Calculated properties

When CaSn4Se5 (R-3m) is calculated with HSE06, the V/N is 27.2 Å^3/atom.
We ran r²SCAN+U+rVV10 on InV(BF4)F2 (P1) and found that its V/N is 15.6 Å^3/atom.
We ran r²SCAN+SOC on NbPt3Al2 (P4/mmm) and found that its V/N is 14.9 Å^3/atom.
We ran r²SCAN+D4 on NaH3N3C3O3Cl (R3m) (-2.25% biaxial strain in the (0001) plane) and found that its V/N is 12.8 Å^3/atom.
We ran r2SCAN on Ba2SrGe2 (C2/c) and found that its V/N is 37.2 Å^3/atom.
We ran r²SCAN+rVV10 on lead monosulfide (P63mc) (+2% biaxial strain in the (0001) plane) and found that its V/N is 29.7 Å^3/atom. In the lab, unstrained PbS (Fm-3m) shows a volume of 25.86 Å³/atom (120 K, diffraction).
We ran r²SCAN+D3(BJ) on beta-divanadium pentoxide and found that its V/N is 11.2 Å^3/atom. Experiment gives V2O5 (Pmmn) a volume of 12.65 Å³/atom (diffraction).
We ran HSE06 on Ag1 Ba1 F1 Se1 (P4/nmm) (+2% uniaxial strain along [100]) and found that its V/N is 22.8 Å^3/atom.